{"formula": "CsKO8BrCl", "sg": "R3m", "xc": "MACE-MPA-0+D3(BJ) (machine-learned potential)", "volume [Å³/atom]": 18.4}
{"formula": "LiNbO2", "sg": "P63/mmc", "case": "-2.4% uniaxial strain along [11-20]", "experiment": "unstrained LiNbO2 (P63/mmc): volume = 9.66 Å³/atom (diffraction)", "xc": "SevenNet-0 (machine-learned potential)", "volume [Å³/atom]": 9.8}
{"formula": "KZn(SO4)F", "sg": "C2/c", "xc": "r2SCAN", "volume [Å³/atom]": 13.0}
{"formula": "half-Heusler TiPtSn", "sg": "F-43m", "experiment": "volume = 19.48 Å³/atom (diffraction)", "xc": "BLYP", "volume [Å³/atom]": 21.1}